First-principles data

With DFT-r2SCAN, we obtain for orthorhombic LiH₂PO₄ (Pna2₁) a vibrational free energy (50 K) of 147 meV/atom, a vibrational free energy (100 K) of 145 meV/atom, a vibrational free energy (200 K) of 139 meV/atom, a vibrational free energy (298 K) of 129 meV/atom, a vibrational free energy (600 K) of 70 meV/atom and a vibrational free energy (1000 K) of -52 meV/atom.
With DFT-r2SCAN, we obtain for cubic Nb₆SnSb (Pm3̄) (remark: metallic, and in good metals electrons carry most of the heat) a bulk over shear modulus of 2.76, a longitudinal sound speed of 5.40 km/s, a transverse sound speed of 2.67 km/s, a mean sound speed of 2.99 km/s, a Debye temperature of 337 K and a minimum lattice thermal conductivity of 0.85 W/(m K).
Calculations on tetragonal Fe₄RuIr₃ (I4/mmm) with r2SCAN + spin-orbit coupling yield an orbital moments (spins along c, Fe) of 0.069 μB and an orbital moments (spins along a, Fe) of 0.070 μB.
Calculations on monoclinic Na₃Cd₂IrO₆ (C2/m) with DFT-r2SCAN yield an elastic constant (C11) of 181 GPa, an elastic constant (C12) of 83.9 GPa, an elastic constant (C13) of 49.4 GPa, an elastic constant (C22) of 186 GPa, an elastic constant (C23) of 46.5 GPa and an elastic constant (C33) of 131 GPa.
With DFT-r2SCAN, we obtain for tetragonal Na₃WO₄Cl (P4/nmm) (T = 300 K) a lattice thermal conductivity of 1.1 W/(m K), an isotopically pure lattice thermal conductivity of 1.1 W/(m K), a lattice thermal conductivity in 100 nm grains of 1.0 W/(m K) and an isochoric heat capacity of 2.08 MJ/(m³ K).
With PET-OMAD-S (machine-learned potential), we obtain for tetragonal Na₂CsNbO₄ (I4̄2m) ((001) biaxial strain, ε = -2%) a lowest optical phonon at the zone centre (negative if imaginary) of 83.94 cm⁻¹.
Calculations on rhombohedral CsIO₃ (R3m) with optB86b-vdW yield a volume of 20 Å³/atom. Experimentally, it has a volume of 20.37 Å³/atom (296 K, diffraction).
With DFT-r2SCAN, we obtain for orthorhombic SnSi₅ (Cmc2₁) a lattice constant a of 3.948 Å, a lattice constant b of 11.20 Å and a lattice constant c of 12.87 Å.
With r2SCAN+rVV10, we obtain for triclinic Na₂AuSbCl₆ (P1) an energy above hull of 68 meV/atom, a cohesive energy of 2.98 eV/atom, a density of 3.66 g/cm³ and a formation energy with spin-orbit coupling of -1.290 eV/atom.
With DFT-r2SCAN, we obtain for tetragonal Sc₂Rh₄InGa (P4/mmm) a resistivity rise at 300 K of 0.37 % per K, a resistivity at 77 K of 1.3 μΩ cm, a resistivity of 8nm wire along best of three axes at 300 K of 39 μΩ cm, a current weighted mean free path at 300 K of 41 nm, a Drude lifetime at 300 K of 59 fs and an electronic thermal conductivity by Wiedemann Franz at 300 K of 80 W/(m K).
With WC, we obtain for rhombohedral Mn₃Sn₂Se₂ (R3̄m) (remark: doubtful: it includes the strain energy of another functional's geometry) a formation energy of -0.2 eV/atom.
With r2SCAN+D4, we obtain for CaPtO3 (Cmcm) a bulk modulus of 173 GPa.